Formula; Space group; Case; Method; Remark; Result; experiment
TlAgFe2Br8 (thallium silver iron bromide); C2/m, monoclinic; -; r2SCAN+U+rVV10; -; "electron effective mass m_e* along the b direction 15 m_e; m_e* (15° from [10−1]) 20 m_e; m_e* (22° from [101]) 34 m_e"; -
Cs3Pd2Cl7 (cesium palladium chloride); I4/mmm, tetragonal; -; r2SCAN+rVV10; -; effective mass of electrons 1.50 m_e; -
ordered CaSe0.8S0.2(105) surface; Immm, orthorhombic; outermost layer Ca5Se4S, subsurface Ca5Se4S; r2SCAN+rVV10; -; calculated surface band gap 2.46 eV; -
Ca-Mg-In-Ga compound CaMgInGa; F-43m, cubic; -; r2SCAN meta-GGA; -; "modulus of elasticity in shear 12.9 GPa; E-modulus 35.3 GPa; Poisson coefficient 0.36; density 4.44 g/cm^3; modulus of hydrostatic compression 43.2 GPa; universal elastic anisotropy index 0.05"; -
Bi2CoO3(SO4); Pbcm; -; HSE06 hybrid DFT; -; calculated bandgap energy 3.92 eV; -
MgCoPdO4 (magnesium cobalt palladium oxide); Imma, orthorhombic; T = 600 K; r2SCAN+U; -; "cubic anharmonicity of the forces at classical thermal amplitudes as a percentage of the harmonic term 22; 4ph percentage of the scattering rate of heat-carrying modes 7; tunnelling contribution as a percentage of thermal conductivity 5"; -
RhPdZnAl; P4mm; -; r2SCAN meta-GGA; -; "modulus of elasticity in shear 73.5 GPa; E-modulus 195 GPa; Poisson coefficient 0.32; density 9.21 g/cm^3; modulus of hydrostatic compression 185 GPa; universal elastic anisotropy index 0.85"; -
C5H6ClN3O2; P-1, triclinic; -; r2SCAN+rVV10; -; "N 2p PDOS per atom integrated over occupied states 2.9; barycentre of the filled part of the N 2p band referenced to the valence band edge E_v -5.32 eV; Cl 3p PDOS per atom integrated over occupied states 4.9; barycentre of the filled part of the Cl 3p band referenced to the valence band edge E_v -3.59 eV"; -
melt-quenched amorphous silicon aluminum oxynitride (Si0.69Al0.31O0.81N0.69); -; -; r2SCAN meta-GGA; a learned potential made the glass; ε(0) 7.734; -
V2P4S13; P-1; -; r2SCAN+rVV10; -; "largest local moment 1.71 Bohr magnetons; volume magnetization μ_0M 0.00 T; energy advantage of parallel spin alignment over the best alternative arrangement -1 meV per magnetic atom"; -
KCuF4 (potassium copper fluoride); P21/c, monoclinic; -; r2SCAN meta-GGA; -; "ΔE_hull 23 meV per atom; cohesive energy (E_coh) 3.56 eV/atom; density 3.31 g/cm^3"; -
Na3PbIn3O8 (sodium lead indium oxide); R-3m, rhombohedral; -; HSE06 hybrid DFT; -; "calculated smallest direct gap 3.03 eV; calculated E_gap with SO coupling 3.01 eV; calculated direct band gap with SOC 3.01 eV"; -
La3CuO2S3; Pnma, orthorhombic; -; r2SCAN+rVV10; -; volume 19.1 A^3/atom; volume 19.20 Å³/atom (diffraction)
Lu2Ru0.25Ti1.75O7; Fd-3m, cubic; random substitutional alloy; HSE06 hybrid DFT; The cell didn't keep the structure that is given, since the atoms of one kind of site moved 0.18 Å together, so its values are those of a distorted form; calculated bandgap energy 2.46 eV; -
In7As2P5; R3m, rhombohedral; -; PET-MAD-S 1.6 (machine-learned potential); -; "G_H 27.81 GPa; E_VRH 72.60 GPa; elastic stiffness constant C11 105.9 GPa; elastic stiffness constant C12 43.73 GPa; elastic stiffness constant C13 36.66 GPa; elastic stiffness constant C33 113.6 GPa"; -
BaZn2Sn3; P6/mmm; -; DFT (PBEsol); -; frequency of the lowest Γ-point optical mode (negative values denote imaginary frequencies) 34.31 1/cm; -
PZO; Amm2, orthorhombic; -; DFT (PBEsol); -; volume 14.4 A^3/atom; volume 14.36 Å³/atom (diffraction)
Bi2Po; P21/m; -; r2SCAN+rVV10; -; net magnetization 0.00 Bohr magnetons per atom; -
SrCa(CO3)2; Pmc21, orthorhombic; Li atom occupying a Ca lattice site (Li_{Ca}), in the growth regime where the defect forms most readily; r2SCAN with HSE06 band edges; further charges may be stable; defect formation enthalpy with the Fermi energy at midgap -0.58 eV; -
Ba2HgS5 (barium mercury sulfide); Pnma, orthorhombic; -; r2SCAN+rVV10; -; "single-crystal elastic constant C11 86.4 GPa; single-crystal elastic constant C12 23.6 GPa; single-crystal elastic constant C13 30.8 GPa; single-crystal elastic constant C22 53.6 GPa; single-crystal elastic constant C23 20.0 GPa; single-crystal elastic constant C33 55.6 GPa"; -
LiCo2O4 (lithium cobalt oxide); P2/m, monoclinic; -; r2SCAN+U; -; "first-neighbor distance r(Co–O) 1.86 Å; first-neighbor distance r(Li–O) 2.10 Å"; -
LaAu5Al2; Immm; -; r2SCAN meta-GGA; -; "ε″ (interband, 3 eV) 7.7; ε″ (interband, 5 eV) 6.5"; -
ordered Zr0.5Ti0.5Mn2; F-43m, cubic; -; PBEsol+SOC; -; calculated bandgap energy 0.00 eV; -
Cu-Au-In compound CuAu5In2; Pbam, orthorhombic; -; r2SCAN meta-GGA; -; "plasma frequency 7.06 eV; root-mean-square Fermi velocity 11.2 ×10⁵ m/s; ρ_0λ product 11.4 ×10⁻¹⁶ Ω m²; plasma frequency along the direction where it is lowest 6.82 eV; max. plasma freq. 7.32 eV; product of bulk resistivity and mean free path (ρ_0λ) along the optimal axis 11.0 ×10⁻¹⁶ Ω m²"; -
Hf3RuPd2; P4/mmm; -; r2SCAN meta-GGA; -; "first-neighbor distance r(Hf–Ru) 2.80 Å; first-neighbor distance r(Hf–Pd) 2.81 Å"; -
ordered ZnS0.6Se0.4; Cm, monoclinic; -; DFT (PBEsol); -; reciprocal of the direction-averaged inverse hole effective mass 0.315 m_e; -
C6H6AgLiN4; P21/c, monoclinic; -; r2SCAN+rVV10 shifted to the HSE06 gap; -; "n at 589 nm along the indicatrix axis 35° from the crystallographic c axis 1.63; refractive index n at 32° from [100] (λ = 589 nm) 1.67; index of refraction for b-polarized light (589 nm) 1.71"; -
Mg-Co-Sn compound MgCoSn4; P4/mmm, tetragonal; -; r2SCAN meta-GGA; -; "plasma frequency 4.45 eV; root-mean-square Fermi velocity 6.02 ×10⁵ m/s; ρ_0λ product 16.3 ×10⁻¹⁶ Ω m²; plasma frequency along the direction where it is lowest 3.89 eV; max. plasma freq. 4.70 eV; product of bulk resistivity and mean free path (ρ_0λ) along the optimal axis 14.9 ×10⁻¹⁶ Ω m²"; -
ScAl3N4; Amm2; -; r2SCAN meta-GGA; -; κ_L along the highest-κ direction at 300 K (r2SCAN, BTE) 117.43 W m⁻¹ K⁻¹; -
VMn2CoIr2Ga2; P-4m2, tetragonal; -; r2SCAN meta-GGA; -; "logarithmic volume derivative of the magnetic moment 0.91; modulus of hydrostatic compression 183 GPa"; -
Ba2PdF6 (barium palladium fluoride); Cmce, orthorhombic; -; r2SCAN meta-GGA; -; r2SCAN E_g w/o SOC 2.21 eV; -
pyrite-type MgSe2; -; -; Boltzmann equation in r2SCAN+rVV10; -; "relative coherence contribution to the lattice thermal conductivity at 300 K (BTE, r2SCAN) 1.83 %; max/min LTC anisotropy at 300 K (DFT-r2SCAN + BTE) 1.00; smallest eigenvalue of the κ_L tensor at 300 K (r2SCAN-BTE) 7.39 W m⁻¹ K⁻¹; mean relative spectral width of the phonon modes at 300 K from Boltzmann transport theory at the r²SCAN level 1.12 %; Tr(κ_L)/3 at 300 K from DFT (r2SCAN) and the Boltzmann transport equation 7.39 W m⁻¹ K⁻¹"; -